{"compound": "InO(OH)", "space_group": "P213", "method": "HSE06 hybrid DFT", "computed band gap Eg [eV]": 3.35, "expt.": "InO(OH) (phase not stated): band gap 3.7 eV"}
{"compound": "Y₃Ni₈Pt", "space_group": "R3m", "method": "r2SCAN meta-GGA", "plasma energy [eV]": 2.25, "r.m.s. Fermi speed [×10⁵ m/s]": 2.10, "resistivity–mean free path product (ρλ) [×10⁻¹⁶ Ω m²]": 23.1, "ħω_p,min [eV]": 1.87, "maximum plasma energy ħω_p [eV]": 2.42, "ρλ along the most favorable axis [×10⁻¹⁶ Ω m²]": 20.1}
{"compound": "YZr₂Cu", "space_group": "Immm", "method": "r2SCAN meta-GGA", "unscreened free-carrier plasma energy ħω_p [eV]": 4.06, "minimum unscreened ħω_p over polarizations [eV]": 3.18, "lowest plasmon energy ħω_pl [eV]": 13.71, "plasmonic quality factor −ε1/ε2 at 633 nm": 0.09, "percentage of solar radiation absorbed by an opaque slab [%]": 41, "luminous transmittance T_lum for a 10 nm thin film [%]": 22}
{"compound": "TaVB4", "space_group": "P6/mmm", "method": "r2SCAN meta-GGA", "interband contribution to ε2 at 0.5 eV": 99, "interband contribution to ε2 at 0.75 eV": 90, "interband contribution to ε2 at 1 eV": 65, "interband contribution to ε2 at 1.25 eV": 42, "interband contribution to ε2 at 1.5 eV": 29, "interband contribution to ε2 at 2 eV": 14}
{"compound": "NiTeSe₄", "space_group": "P-1", "method": "rVV10", "crystal density [g/cc]": 5.842, "average nearest-neighbor distance ⟨dNN⟩ [Å]": 2.537, "cell length a [Å]": 3.796, "cell length b [Å]": 5.944, "cell length c [Å]": 6.751, "average nearest-neighbor distance at the 6-coordinate Ni site [Å]": 2.479}
{"compound": "CsFeO₄", "space_group": "Pnma", "method": "r2SCAN+U", "mh* (∥ b) [mₑ]": 8.1, "hole effective mass along the a axis [mₑ]": 23, "c-axis hole effective mass [mₑ]": 36}
{"compound": "TiNb3S8", "space_group": "R3m", "method": "r2SCAN+D3(BJ)", "minimum optical phonon frequency ω_min at the Γ point (imaginary modes negative) [cm⁻¹]": 117.4}
{"compound": "CuC3H6S3I", "space_group": "P-1", "system": "(1-11) surface", "method": "the study of adsorption in HSE06+D4 (starting from r2SCAN+rVV10's structures)", "ΔE_ads(CO) at the HSE06-D4 level [eV]": -0.53}
{"compound": "Sr₂CuZn₂P₃", "space_group": "P6₃/mmc", "system": "positive charge carriers (holes)", "method": "HSE06 with spin–orbit coupling", "thermopower at 600 K for a doping level of 1e+18 cm⁻³ [μV K⁻¹]": 552, "thermopower at 600 K for a doping level of 1e+19 cm⁻³ [μV K⁻¹]": 356, "thermopower at 600 K for a doping level of 1e+20 cm⁻³ [μV K⁻¹]": 168}
{"compound": "Ba₂HTeO₆", "space_group": "P1", "method": "r2SCAN meta-GGA", "computed band gap Eg [eV]": 0.98}
{"compound": "β-tin selenide(010)", "system": "outermost layer Sn, subsurface Se, from the bulk band edges", "method": "HSE06 hybrid DFT", "surface EA [eV]": 3.85, "expt.": "SnSe (orthorhombic (GeS-type, Pnma)): surface electron affinity 4.03 eV ((100) face, photoemission plus optical absorption)"}
{"compound": "KCaBeBr₅", "space_group": "C2/c", "method": "r2SCAN+rVV10", "ΔHf [eV atom⁻¹]": -1.77}
{"compound": "wolframite-type iron vanadate", "space_group": "P2/c", "method": "r2SCAN+U shifted to the HSE06 gap", "threshold energy for direct absorption of 1 per micrometer [eV]": 3.01, "computed E_onset − Eg [eV]": 0.21, "threshold energy for direct absorption of 10 per micrometer [eV]": 3.05, "absorption coefficient at 589 nm from direct transitions [per μm]": 0.00, "ideal solar cell efficiency for a 0.5 μm thick absorber with direct absorption only [%]": 4.2}
{"compound": "amorphous Zn51Ge30W19 oxide", "method": "r2SCAN+rVV10", "remark": "a learned potential made the glass", "harmonic vibrational heat capacity per unit mass at 100 K [kJ/(kg K)]": 0.201, "harmonic vibrational heat capacity per unit mass at 150 K [kJ/(kg K)]": 0.283, "harmonic vibrational heat capacity per unit mass at 200 K [kJ/(kg K)]": 0.344, "harmonic vibrational heat capacity per unit mass at 250 K [kJ/(kg K)]": 0.391, "harmonic vibrational heat capacity per unit mass at room temperature [kJ/(kg K)]": 0.426, "harmonic vibrational heat capacity per unit mass at 400 K [kJ/(kg K)]": 0.474}
{"compound": "Fm-3m Pd(100) on P63/mmc BaAgP(10-10)", "method": "r2SCAN+rVV10", "remark": "this method failed a lab check: work of separation", "ideal work of separation (W_sep) [J/m2]": 2.63}
{"compound": "K₃Ag₃Bi₂", "space_group": "R-3m", "method": "DFT (PBEsol)", "atomic volume [Å³/atom]": 30.8}